Calculated properties

Task: estimate the r2SCAN meta-GGA result for sillenite-type Bi12SiO20.
Answer: Kurtz–Perry effective second-harmonic generation coefficient dKP 4.09 pm/V, largest second-harmonic generation d coefficient for all-parallel polarisations 5.58 pm/V, n 2.376 and Miller δ 0.041 pm/V
When it is measured, the refractive index is 2.54 (single crystal, at 633 nm).

Task: estimate the r2SCAN+rVV10 result for Y6CuTe5 (C2/m).
Answer: wavelength of the reflectance dip 500 nm and reflectivity at the dip 24 %

Task: estimate the r2SCAN shifted to the HSE06 gap result for MgScInS4 (Imma).
Answer: refractive index n (λ → ∞) 2.43, optical dielectric constant 5.91, index of refraction at 589 nm 2.59, Δn (long-wavelength limit) 0.035, Δn(589 nm) 0.038 and optical absorption edge at 1 μm⁻¹ (direct transitions only) 1.80 eV

Q: What does r2SCAN meta-GGA give for La5In4Sn (P4/mmm)?
A: The volume per atom is 31 Å³/atom.

Q: What does r2SCAN+rVV10 give for Eu2CdP2 (Cmc21)?
A: The plasma energy is 0.65 eV, the √⟨v_F²⟩ is 2.07 ×10⁵ m/s, the ρλ is 273 ×10⁻¹⁶ Ω m², the minimum plasma energy ħω_p is 0.37 eV, the largest intraband plasma frequency is 0.98 eV and the ρ × λ (best axis) is 133 ×10⁻¹⁶ Ω m².

Task: estimate the r2SCAN+rVV10 result for a film of Re(0001) on Al2O3(01−12) (corundum structure) (remark: this method failed a lab check: a work of adhesion's change between two substrates).
Answer: work of separation 1.63 J/m2, work of adhesion (capped at twice the metal surface energy) 1.63 J/m2 and equilibrium contact angle 119 °

Q: What does r2SCAN meta-GGA give for SrAg3Ga2 (P6/mmm)?
A: The second-order elastic constant C11 is 86.2 GPa, the second-order elastic constant C12 is 58.7 GPa, the second-order elastic constant C13 is 50.3 GPa, the second-order elastic constant C33 is 114 GPa and the second-order elastic constant C44 is 28.7 GPa.

Task: estimate the r2SCAN meta-GGA result for CoPd6Cu (P4/mmm).
Answer: volume per atom 14 Å³/atom

Q: What does r2SCAN meta-GGA give for La2AuGa7 (P4mm)?
A: The second-order elastic constant C11 is 104 GPa, the second-order elastic constant C12 is 61.2 GPa, the second-order elastic constant C13 is 68.7 GPa, the second-order elastic constant C33 is 124 GPa, the second-order elastic constant C44 is 51.3 GPa and the second-order elastic constant C66 is 38.3 GPa.

Q: What does a dielectric-dependent hybrid+SOC give for a La0.5Bi0.5Sc0.5Lu0.5O3/Pb0.5Ba0.5ZrO3 heterostructure, pseudomorphic on La0.5Bi0.5Sc0.5Lu0.5O3(001) (remark: this method failed a lab check: barrier for electrons)?
A: The conduction band lineup (Pb0.5Ba0.5ZrO3 measured from La0.5Bi0.5Sc0.5Lu0.5O3) is 0.052 eV.

Q: What does r2SCAN+U shifted to the HSE06 gap give for SrCuNiF6 (C2)?
A: The refractive index n (λ → ∞) is 1.45, the optical dielectric constant is 2.09, the index of refraction at 589 nm is 1.45, the Δn (long-wavelength limit) is 0.033, the Δn(589 nm) is 0.036 and the Vd is 93.

Task: estimate the r2SCAN meta-GGA result for SmAuPb (P63/mmc).
Answer: unscreened intraband plasma energy 3.01 eV, minimum unscreened plasma energy over polarizations 2.08 eV, lowest bulk plasmon energy 11.18 eV, quasi-static Q_LSPR (−ε1/ε2) at 633 nm 0.06, solar-weighted absorptance of an optically thick sample 43 % and luminous transmittance of a 10 nm thick film 26 %

Q: What does r2SCAN meta-GGA give for Ca2Zn2In (Immm)?
A: The electronic density of states at the Fermi level N(EF) is 0.44 per eV per atom.

Q: What does r2SCAN+rVV10 give for WS2 (P-6m2)?
A: The tungsten 5d occupation number per atom is 4.9, the barycentre of the filled part of the W 5d band referenced to the valence band edge Ev is -3.74 eV, the sulfur 3p occupation number per atom is 4.3 and the barycentre of the filled part of the S 3p band referenced to the valence band edge Ev is -3.96 eV.

Task: estimate the r2SCAN meta-GGA result for Zr3NiPtAuAl3 (P-6).
Answer: G-modulus 66.0 GPa, Young's modulus E 173 GPa, Poisson ratio (ν) 0.31, theoretical density 8.54 g cm⁻³, bulk modulus B 152 GPa and universal anisotropy 0.92

Task: estimate the r2SCAN meta-GGA result for CuInHfS4 (Imma) (at T = 300 K).
Answer: third- to second-order force ratio F3/F2 in percent at classical thermal displacements 20, four-phonon scattering as a percentage of all scattering of heat-carrying phonons 15 and tunnelling contribution as a percentage of thermal conductivity 6

Q: What does r2SCAN+U give for Cu2FeF6 (P21)?
A: The calculated direct band gap is 0.22 eV.

Task: estimate the DFT-LDA result for the (100) facet of MgCdS2 (Pna21) (7.1 Å thick layer) (remark: doubtful: it includes the strain energy of another functional's geometry).
Answer: surface energy 0.5 J/m2

Task: estimate the OFR2 result for CaCrF6 (Fm-3m).
Answer: volume per atom 17 Å³/atom
In the lab, CaCrF6 (R-3) shows a volume of 14.54 Å³/atom (diffraction).

Q: What does r2SCAN meta-GGA give for Ti5NbCo4 (P4/mmm)?
A: The magnetization M is 0.4 Bohr magnetons per atom.

Task: estimate the r2SCAN meta-GGA result for LaNi2Sn (Pnma).
Answer: C_abs/V of a small sphere in water (400–700 nm) 16 μm²/μm³ and C_abs/V of a small sphere in water (700–1350 nm) 4.3 μm²/μm³

Task: estimate the r2SCAN+rVV10 result for C12H10AgN3O5 (C2).
Answer: NN C–H separation 1.08 Å, NN C–O separation 1.22 Å, NN O–N separation 1.25 Å, NN C–N separation 1.34 Å, C–C nearest-neighbor distance 1.38 Å and NN Ag–N separation 2.20 Å

Q: What does r2SCAN+rVV10 give for the (010) facet of olivine-type Ca2SnS4 (half a layer of Ca termination above S)?
A: The averaged surface energy E_surf is 0.73 J/m2, the height of occupied surface states above the valence-band maximum (VBM) is 0.89 eV and the average of the principal surface stresses (mean of both faces, tension positive) is 0.3 N/m.

Task: estimate the r2SCAN+rVV10 result for BaSr2Pd (Cmcm).
Answer: unsigned quadrupole coupling constant (QCC) of Sr 17.3 MHz, highest NQR transition frequency for Sr 2.85 MHz, EFG Vzz (Pd) -7.45 ×10²¹ V/m², palladium electric field gradient (EFG) asymmetry parameter 0.66, unsigned quadrupole coupling constant (QCC) of Pd 119 MHz and highest NQR transition frequency for Pd 33.3 MHz